First-principles data

| compound | space group | case | theory | remark | result | observed |
|---|---|---|---|---|---|---|
| WSe2 | P-6m2 | - | r²SCAN and r²SCAN+rVV10 | - | refractive index for light polarized perpendicular to the c axis 3.624; refractive index for light polarized along the c axis 2.105 | WSe2 (P63/mmc): refractive index = 3.99 (at 1550 nm, in the basal plane, spectroscopic ellipsometry), refractive index = 4.5 (at 589 nm, only one index listed) |
| TbFe2B2 | I4/mmm | - | r2SCAN meta-GGA | - | Tb 5d projected DOS at the Fermi level (states/eV per Tb atom) 0.44; Fe 3d projected DOS at the Fermi level (states/eV per Fe atom) 0.65; B 2p projected DOS at the Fermi level (states/eV per B atom) 0.13 | - |
| NiAgS4 | P2/c | - | r2SCAN meta-GGA | - | real permittivity ε′ at 633 nm 5.3; ε″(633 nm) 9.3 | - |
| Cu2PbO2 | C2/c | - | LAK | - | formation energy -0.92 eV per atom | - |
| GaBa2HP4O14 | P-1 | electrons | HSE06 + SOC | - | S at carrier concentration 1e+18 cm⁻³ and T = 300 K -402 uV/K; S at carrier concentration 1e+19 cm⁻³ and T = 300 K -212 uV/K; S at carrier concentration 1e+20 cm⁻³ and T = 300 K -68 uV/K | - |
| C14 Laves phase Fe2Nb (10-10) | - | top layer Nb2Fe, then 2 Fe | r2SCAN meta-GGA | - | tensile surface stress τ averaged over in-plane directions 2.0 N/m | - |
| NaCl-type uranium antimonide | - | - | r2SCAN meta-GGA | - | density of states within about 0.2 eV of the Fermi energy 1.072 states/eV per atom; Fermi-surface average of vF 1.460 10⁵ m/s; near-EF spin polarization 83.81 %; maximum site-projected spin moment 2.737 Bohr magnetons | ordered moment = 2.85 μB (for U) |
| Al4ZnAg7 | C2/m | - | r2SCAN meta-GGA | - | R at λ = 450 nm 63 %; R at λ = 550 nm 65 %; R at λ = 633 nm 66 %; R at λ = 650 nm 67 % | - |
| Nb14WZn | P4/mmm | neutral Nb vacancy (site 1 of 5), 32-atom cell, from the pure elements | PET-MAD-S 1.6 (machine-learned potential) | - | energy of formation 2.36 eV | - |
| PdIr2RhLa6 | R3 | - | r2SCAN meta-GGA | - | (ρλ)_max (worst transport axis) 30.0 ×10⁻¹⁶ Ω m² | - |
| C6H8Cl2N2Ni | P2/c | under 1.5 GPa pressure | DFT-LDA | - | calculated lowest direct band-gap energy E_dir 0.564 eV | - |
| chalcopyrite beryllium silicon nitride | - | Li replacing Be (Li_Be) | HSE06 hybrid DFT | further charges may be stable | transition level ε(0/−1) measured from the VBM 0.93 eV; transition level ε(0/−1) measured down from the CBM 3.93 eV | - |